Calculated properties

[GGA-PBEsol] B1 BaSe, at 1.5 gigapascals: thermodynamic Grüneisen parameter γ_th at 300 K = 1.354, heat capacity at 300 K under constant pressure = 49.52 J/(mol K), 298.15 K entropy = 89.06 J/(mol K); vs lab value: BaSe (B1, Fm-3m) at ambient pressure: standard entropy 90.8 J/(mol K) (298.15 K)
[GGA-PBEsol] rock-salt PbSe in Fm-3m: thermodynamic Grüneisen parameter γ_th at 300 K = 2.192, heat capacity at 300 K under constant pressure = 51.04 J/(mol K), 298.15 K entropy = 101.44 J/(mol K); vs lab value: Grüneisen parameter 2 (powder, 298 K, thermodynamic), heat capacity 50.3 J/(mol K) (NaCl type, 300 K), standard entropy 97.9 J/(mol K) (clausthalite, 298 K)